DFT results

Measurements on CsGeI3 (R3m) find a band gap of 1.6 eV.
Task: estimate the HLE17 result for cesium germanium iodide in R3m (geometry: r2SCAN-rVV10).
Answer: computed min. direct gap 1.32 eV

Task: estimate the r2SCAN result for In5Ag3Ca2 in Cmc2_1.
Answer: ρλ figure of merit along the worst transport axis 44.8 ×10⁻¹⁶ Ω m²

Q: What does PBE give for orthorhombic arsenic pentoxide?
A: The computed min. direct gap is 1.46 eV.

Task: estimate the HSE06 result for PdMoNb2 in P4/mmm.
Answer: computed band gap 0.00 eV

Q: What does r²SCAN+U give for CuCrO2 in P63/mmc?
A: The elastic tensor component C11 is 241 GPa, the elastic tensor component C12 is 82.2 GPa, the elastic tensor component C13 is 135 GPa, the elastic tensor component C33 is 495 GPa and the elastic tensor component C44 is 31.8 GPa.

Task: estimate the r2SCAN result for AgNa4TeO6 in C2/c.
Answer: valence-band hole effective mass at an angle of 12° to the reciprocal axis c* 3.2 m₀ and hole effective mass at 12° from the a axis 23 m₀

Task: estimate the r2SCAN result for In20Ni11Y4 in C2/m.
Answer: perceptual lightness L* 78, redness (a*) 1, b* value 0.00 and chroma (C*_ab) 1

Q: What does r2SCAN give for BaPt2ZnIn in I-4m2?
A: The EFG tensor eigenvalue V_zz for Ba is 7.97 ×10²¹ V/m², the asymmetry parameter η of the Ba EFG tensor is 0.00, the Ba quadrupolar coupling constant C_Q (absolute value) is 45.5 MHz, the highest Ba NQR frequency is 22.8 MHz, the EFG tensor eigenvalue V_zz for Zn is 1.31 ×10²¹ V/m² and the asymmetry parameter η of the Zn EFG tensor is 0.00.

Task: estimate the HSE06 with spin–orbit coupling result for Ca2N2F in C2/c.
Answer: electrical conductivity divided by relaxation time (undoped, third-best conducting axis, 300 K) 1.4 ×10¹⁸ per Ω m s, electrical conductivity divided by relaxation time (undoped, third-best conducting axis, 600 K) 1.5 ×10¹⁸ per Ω m s and electrical conductivity divided by relaxation time (undoped, third-best conducting axis, 900 K) 1.5 ×10¹⁸ per Ω m s

Task: estimate the r2SCAN result for Co2ScB6 in Immm.
Answer: EFG tensor eigenvalue V_zz for Sc 3.65 ×10²¹ V/m², asymmetry parameter η of the Sc EFG tensor 0.57, Sc quadrupolar coupling constant C_Q (absolute value) 19.4 MHz, highest Sc NQR frequency 4.02 MHz, EFG tensor eigenvalue V_zz for Co -2.71 ×10²¹ V/m² and asymmetry parameter η of the Co EFG tensor 0.59

Q: What does r²SCAN+rVV10 with HSE06 band edges give for zirconia (110) (P2_1/c)/HZO (110) (P-1) [baddeleyite (110)]?
A: The VBO (ZrO2 − HfZrO4) is -0.00845 eV and the CBO (ZrO2 − HfZrO4) is -0.175 eV.

Task: estimate the r²SCAN+rVV10 result for CeRbS2 in R-3m.
Answer: lattice vibrational free energy at 50 K 27 meV per atom, lattice vibrational free energy at 100 K 22 meV per atom, lattice vibrational free energy at 200 K 0.0 meV per atom, lattice vibrational free energy at 298 K -33 meV per atom, lattice vibrational free energy at 600 K -178 meV per atom and lattice vibrational free energy at 1000 K -430 meV per atom

Q: What does r²SCAN+rVV10 give for Y4C5 (100) (Pbam) grown on calcium sulfide (100) (Fm-3m) (remark: this method failed a lab check: work of separation)?
A: The interfacial work of separation is 0.664 J m⁻².

Task: estimate the r²SCAN+U result for Ho5V2O12 in P-1.
Answer: volume per atom 12.5 Å³/atom

Q: What does r2SCAN give for ordered RhIn0.5Al0.5 in P4/mmm?
A: The rigidity modulus is 83.3 GPa, the Young's modulus (Y) is 218 GPa, the Poisson's ratio (μ) is 0.31, the volumetric mass density is 9.72 g/cm3, the hydrostatic bulk modulus is 189 GPa and the A^U is 0.58.

Task: estimate the r2SCAN result for Al2AuCuSe4 in I-42m.
Answer: lattice vibrational free energy at 50 K 30 meV per atom, lattice vibrational free energy at 100 K 24 meV per atom, lattice vibrational free energy at 200 K 0.0 meV per atom, lattice vibrational free energy at 298 K -35 meV per atom, lattice vibrational free energy at 600 K -183 meV per atom and lattice vibrational free energy at 1000 K -439 meV per atom

Task: estimate the HSE06 result for F as an interstitial at the interface of NiGe(001) on Ge(001) (1.03×10¹⁴ per cm²) (remark: another sort of site lies lower; the Fermi level reaches a band edge; an idealized interface; the same calculation in r2SCAN failed its lab check).
Answer: electron injection barrier at the contact 0.75 eV and Schottky barrier height for holes -0.01 eV

Task: estimate the r²SCAN+rVV10 result for In2GeS in I-42d.
Answer: In 5s PDOS per atom integrated over occupied states 1.1, centre of gravity of the occupied In 5s states with respect to the top of the valence band -5.40 eV, In 5p PDOS per atom integrated over occupied states 1.6, Ge 4s PDOS per atom integrated over occupied states 1.3, centre of gravity of the occupied Ge 4s states with respect to the top of the valence band -8.04 eV and Ge 4p PDOS per atom integrated over occupied states 3.1

Task: estimate the r2SCAN result for SrZnC2N4 in Cmcm.
Answer: C–N nearest-neighbor distance 1.20 Å, Zn–N nearest-neighbor distance 2.01 Å and Sr–N nearest-neighbor distance 2.53 Å

Experimentally, BiYO3 (defective fluorite-type cubic, Fm-3m) has a smallest direct gap of 3.6 eV (film, spectroscopic ellipsometry and optical transmission).
Q: What does DD-RSH-CAM with spin-orbit coupling give for BiYO3 in R3c?
A: The computed band gap is 4.68 eV.

Q: What does r2SCAN give for Pt6RhRu in P4/mmm?
A: The average QTAIM atomic volume of Ru is 13.1 Å³, the average QTAIM atomic volume of Rh is 13.6 Å³ and the average QTAIM atomic volume of Pt is 15.5 Å³.

Task: estimate the r²SCAN+rVV10 with HSE06 band edges result for the point defect Ge_i in Tl2GeSe3 in P-1 (in the growth regime where the defect forms most readily) (remark: further charges may be stable).
Answer: energy of formation for net charge +4 with the electron chemical potential at the VBM 0.44 eV, energy of formation for net charge +3 with the electron chemical potential at the VBM 0.19 eV, energy of formation for net charge +2 with the electron chemical potential at the VBM -0.14 eV and energy of formation for net charge +1 with the electron chemical potential at the VBM 1.18 eV

Q: What does HSE06 give for glassy Sb14Si17Te69 (remark: a learned potential made the glass)?
A: The computed bandgap without tail states is 1.536 eV.

Task: estimate the r2SCAN result for InCu2Si in P2_1/m.
Answer: average Cu Bader charge -0.27 e, average In Bader charge 0.44 e and average Si Bader charge 0.09 e

Task: estimate the r2SCAN result for MoNb3O8 in Cm.
Answer: volume per atom 13.3 Å³/atom

Task: estimate the r2SCAN result for Pd12InSn3 in P4/mmm.
Answer: average Pd Bader charge -0.29 e, average In Bader charge 0.84 e and average Sn Bader charge 0.88 e

Q: What does r2SCAN give for SnNaCsF6 in Pbcn?
A: The electron effective mass m_e* along the b direction is 0.67 m₀, the electron effective mass m_e* along the a direction is 0.68 m₀ and the conduction-band effective mass along c is 0.70 m₀.

Q: What does r2SCAN give for Nb4AmNaO12 in I4/mmm?
A: The abs(m_spin) on Am (SOC) is 5.51 μ_B and the total spin moment (SOC included) is 5.85 μB per formula unit.

Task: estimate the r²SCAN+U result for SrCo2P2O8 in P-1.
Answer: elastic tensor component C45 -2.1 GPa, elastic tensor component C46 1.7 GPa and elastic tensor component C56 4.8 GPa

Q: What does r2SCAN give for Zn2SrBaGe2 in P-3m1?
A: The EFG tensor eigenvalue V_zz for Ge is -3.10 ×10²¹ V/m², the asymmetry parameter η of the Ge EFG tensor is 0.00, the Ge quadrupolar coupling constant C_Q (absolute value) is 14.7 MHz and the highest Ge NQR frequency is 2.45 MHz.

Q: What does SevenNet-l3i5+D3(BJ) (machine-learned potential) give for ZnHgMgTe3 in Imm2?
A: The Hill-averaged shear modulus G_H is 13.35 GPa, the Young's modulus (Voigt–Reuss–Hill average) is 36.19 GPa, the Poisson's ratio ν_H in the Hill approximation is 0.355, the longitudinal sound velocity v_l (polycrystalline) is 3.202 km/s, the polycrystalline transverse sound velocity is 1.518 km/s and the θ_D^el is 159.9 K.

Task: estimate the r2SCAN result for Pt3Fe8Mn in Pmmm (remark: not the ground state; doubtful: it relaxed to a cell whose proportions differ from the given one's by over 8%).
Answer: ΔE_f -0.20 eV/atom